PET-OMat-S (machine-learned potential) run on Hg6S5Se (P31m) finished: lowest ω_opt(Γ) (< 0 if imaginary) = 25.07 cm-1
r2SCAN run on RBBF (R-3c), neutral boron vacancy, B-rich regime finished: energy of formation = 11.03 eV
r2SCAN run on Zr4Ir2Co (R-3m), (0001) biaxial strain, ε = +1% finished: DOS near E_F (about ±0.2 eV) = 0.517 states/eV per atom, near-E_F spin polarization = 29.61 %, highest spin moment of any atom = 1.516 μ_B
r2SCAN+rVV10 run on MgO(100) (Fm-3m) on In2Si2O7(010) (C2/m) finished: W_sep = 1.20 J m-2, minimum interfacial distance = 2.09 Å, interface dipole Δ = -0.70 eV
r2SCAN+U run on LiMo3O(PO4)3 (P21/m) finished: mass per unit volume = 3.77 g/cm³, decomposition energy (negative if stable) = 55 meV per atom
r2SCAN with HSE06 band edges run on magnesium orthosilicate (P-3m1), chlorine-on-oxygen substitution, crystallographic site 6i, (x, y, z) = (0.19, 0.81, 0.22) finished: number of unpaired spins in charge state +1 = 0.00, number of unpaired spins in charge state 0 = 1, number of unpaired spins in charge state -1 = 0.00
r2SCAN run on Sc4C2ON (I-4m2) finished: interband ε_2 averaged over 800–2500 nm = 12
PBEsol run on V3Re4 (R-3) finished: DOS near E_F (about ±0.4 eV) = 0.695 states/eV per atom
r2SCAN+rVV10 run on K2LaPmTe4 (P2/m) finished: DOS effective mass m_d* of the conduction band = 0.92 m_e, N_C (300 K) = 2.2e+19 cm⁻³, splitting between the lowest and second-lowest conduction bands = 0.03 eV, effective hole mass = 0.66 m_e, valence-band density-of-states effective mass = 1.1 m_e, N_v at room temperature = 3.1e+19 cm⁻³
r2SCAN run on V4InGeN2 (P-6m2) finished: volume dependence of the magnetic moment, ∂ln m/∂ln V = 3.21, modulus of hydrostatic compression = 142 GPa
HSE06 run on DyAgPb (P63mc) (remark: 4f levels left out) finished: calculated E_gap = 0.00 eV
r2SCAN run on Mn3Ni2Pt3 (Immm) finished: Fermi-level DOS including spin-orbit effects = 0.37 per eV per atom, binding energy per atom relative to free atoms (SOC included) = 4.77 eV atom⁻¹
r2SCAN+rVV10 with HSE06 band edges run on BaTiF6(01-12) (R-3m) on top of MgWO4(110) (P2/c) finished: barrier height for holes going from BaTiF6 to MgWO4 = -2.08 eV, barrier height for electrons going from MgWO4 to BaTiF6 = -0.251 eV
r2SCAN with spin–orbit coupling run on C19H16ClNO (P-1) finished: spin-splitting energy ΔE (VB) = 0.00 meV, valence-band spin-splitting coefficient α = 0.00 eV Å, spin splitting Δ_CB = 0.00 meV, conduction band spin splitting parameter α_c = 0.00 eV Å
r2SCAN run on Ca2Co5Ge4 (Fmmm) finished: Ca 3d projected DOS at the Fermi level (states/eV per Ca atom) = 0.22, Co 3d projected DOS at the Fermi level (states/eV per Co atom) = 0.37, Ge 4s projected DOS at the Fermi level (states/eV per Ge atom) = 0.024, Ge 4p projected DOS at the Fermi level (states/eV per Ge atom) = 0.19
HSE06 run on t-lanthanum vanadate, (001) biaxial strain, ε = +2.25% finished: calculated E_gap = 4.70 eV; vs experiment: LaVO4 (P21/c): optical gap = 3.4 eV (roughly, from a Tauc plot that assumes an indirect gap, at room temperature, by diffuse reflectance, on a polycrystal)
PBEsol+DMFT run on Ti3Co5Al2 (P4/mmm) finished: largest local d moment surviving at long times in the paramagnet = 0.536 μ_B, largest instantaneous d-shell magnetic moment = 1.605 μ_B, m*/m_band = 1.598
r2SCAN+U run on AgNi2CoF8 (Cmmm), at T = 300 K finished: phonon thermal conductivity along the a axis = 4.6 W m-1 K-1, b-axis lattice thermal conductivity = 4.0 W m-1 K-1, lattice part of the thermal conductivity along c = 4.8 W m-1 K-1
r2SCAN+rVV10 run on RuHBr4 (C2/c) finished: calculated E_gap = 0.59 eV
HSE06 run on aluminum vanadate(001) surface (P-1), outermost layer 3 O, subsurface Al, from the bulk band edges finished: surface ionization potential (IP) = 8.84 eV
r2SCAN run on CaAg3Zn (I4mm) finished: absolute value of eQV_zz/h at the zinc nucleus = 11.0 MHz, max. NQR freq. (Zn) = 3.31 MHz
PBEsol run on Mn5B2 (C2/c), +1% uniaxial strain along [010] finished: net spin moment = 0.25 μ_B/atom
r2SCAN run on Ta7Ir (Pm-3), neutral oxygen in an interstitial position, calculated in a cell of 32 atoms finished: maximum atomic displacement in the host lattice = 0.128 Å
r2SCAN run on FeIr2Al8 (Immm) finished: zz component of the Fe electric-field-gradient tensor in its principal axis system = -3.44 ×10²¹ V/m², quadrupole asymmetry parameter for iron = 0.13
PBEsol run on Ga2Se2Te (I41md), -1% strain applied along the [001] axis finished: lowest ω_opt(Γ) (< 0 if imaginary) = 38.95 cm-1, ε_∞ (isotropic average) = 7.417, directionally averaged long-wavelength refractive index = 2.723, optical birefringence (extraordinary minus ordinary) = -0.120
PBEsol run on Zr6O2N (P-31m) finished: incompressibility = 171 GPa
r2SCAN+rVV10 run on C22H22CoN4O6 (P-1) finished: elastic constant C45 = -4.8 GPa, elastic constant C46 = -1.9 GPa, elastic constant C56 = -1.6 GPa
r2SCAN+rVV10 shifted to the HSE06 gap run on tungsten dichloride dioxide (Pmc21) finished: optical absorption edge at 1 μm⁻¹ (direct transitions only) = 3.52 eV, calculated blueshift of the absorption onset from the bandgap = 0.31 eV, optical absorption edge at 10 μm⁻¹ (direct transitions only) = 3.58 eV, optical absorption coefficient for vertical transitions at a wavelength of 589 nm = 0.00 per μm, η_max of an ideal 0.5 μm thick solar cell (direct transitions only) = 1.4 %
r2SCAN run on Ta3W5 (P4/mmm) finished: Im ε_inter at ħω = 0.5 eV = 56, Im ε_inter at ħω = 0.75 eV = 39, Im ε_inter at ħω = 1 eV = 25, Im ε_inter at ħω = 1.25 eV = 26, Im ε_inter at ħω = 1.5 eV = 27, Im ε_inter at ħω = 2 eV = 23
r2SCAN run on Co2PdS4 (Fd-3m) finished: shear modulus G = 28.9 GPa, Young's modulus = 80.7 GPa, Poisson's ratio = 0.40, mass per unit volume = 5.40 g/cm³, modulus of hydrostatic compression = 129 GPa, Ranganathan–Ostoja-Starzewski anisotropy index = 1.3
r2SCAN+rVV10 run on C30H40S2 (P-1) finished: ΔE_f = -0.11 eV atom⁻¹
r2SCAN run on W3MnB4 (Pmm2) finished: zz component of the Mn electric-field-gradient tensor in its principal axis system = -1.42 ×10²¹ V/m², quadrupole asymmetry parameter for manganese = 0.06, absolute value of eQV_zz/h at the manganese nucleus = 11.3 MHz, max. NQR freq. (Mn) = 3.40 MHz